Computed values

CrBaF6 (space group C2/m, monoclinic) was studied in GW (G0W0@r²SCAN), where its calculated band gap E_g equals 3.4 eV.
Within HSE06 hybrid DFT, NpLi2NaBr8 (space group P-1, triclinic) is found to have a calculated band gap E_g of 1.2 eV.
Within HSE06 hybrid DFT, KLiHgAs (space group R3m) is found to have a calculated band gap E_g of 0.0 eV.
LiHfNO (space group Pmmn) (on the lattice of LiTiNO) was studied in TPSSh, where its calculated band gap E_g equals 1.9 eV.
Within HSE06 hybrid DFT, TmErO2S (space group P3m1, trigonal) (remark: 4f levels left out) is found to have a calculated band gap E_g of 4.2 eV.
PuMgF5 (space group C2/c, monoclinic) was studied in HSE06 hybrid DFT, where its calculated band gap E_g equals 3.9 eV.
Within r2SCAN meta-GGA, Fe4LaSi (space group Cmmm, orthorhombic) is found to have a calculated band gap E_g of 0.0 eV.
ScO2 (space group C2/m) was studied in r2SCAN meta-GGA, where its calculated band gap E_g equals 3.9 eV.
Within r2SCAN meta-GGA, Ce4N3 (space group Pm-3m, cubic) is found to have a calculated band gap E_g of 0.0 eV.
Ga2CaSe2Te2 (space group Cccm, orthorhombic) ((001) in-plane biaxial strain of +3.6%) was studied in HSE06 hybrid DFT, where its calculated band gap E_g equals 1.8 eV.
Within HSE06 hybrid DFT, MnTlNa2F8 (space group C2/m, monoclinic) is found to have a calculated band gap E_g of 3.7 eV.
B17C5 (space group P1, triclinic) was studied in r2SCAN meta-GGA, where its calculated band gap E_g equals 3.5 eV.
Within r²SCAN+U, bismuth manganese trioxide (space group P21/m, monoclinic) is found to have a calculated band gap E_g of 1.7 eV. In experiments on BiMnO3 (monoclinic distorted perovskite, C2/c), the band gap is 0.9 eV (powder, soft X-ray emission and absorption).
Within MS1, Ca2Ga4Se5S3 (space group P1) is found to have a calculated band gap E_g of 2.5 eV.
Within r2SCAN meta-GGA, Mo2TiGe6 (space group C222, orthorhombic) is found to have a calculated band gap E_g of 0.0 eV.
PbAu7 (space group Fm-3m, cubic) was studied in HSE06 hybrid DFT, where its calculated band gap E_g equals 0.0 eV.
InSbSe (space group Pm) was studied in r2SCAN meta-GGA, where its calculated band gap E_g equals 1.1 eV.
NbLiN2 (space group Pnma, orthorhombic) was studied in HSE06 hybrid DFT, where its calculated band gap E_g equals 2.3 eV.
Within SCAN0, ordered In0.875Al0.125N (space group P3m1, trigonal) is found to have a calculated band gap E_g of 1.8 eV.
Within DFT-LDA, Al6Si5 (space group R-3c) (at 15 GPa) is found to have a calculated band gap E_g of 0.3 eV.
Na3TbEr2Te6 (space group C2/m) was studied in r²SCAN+rVV10 (remark: 4f levels left out), where its calculated band gap E_g equals 1.4 eV.
Within r²SCAN+DMFT at 600 K with a fixed double counting, paramagnetic, marcasite chromium diantimonide (at the r²SCAN equilibrium geometry) is found to have a calculated band gap E_g of 0.0 eV. Experiment gives it a band gap of 0.07 eV (marcasite).
Pd2NiLa3 (space group P21/m, monoclinic) was studied in r2SCAN meta-GGA, where its calculated band gap E_g equals 0.0 eV.
A (110) slab of AlCuNiIr (around 8 angstroms thick, outermost aluminum swapped out for cobalt) was studied in HSE06 hybrid DFT, where its calculated band gap E_g equals 0.0 eV.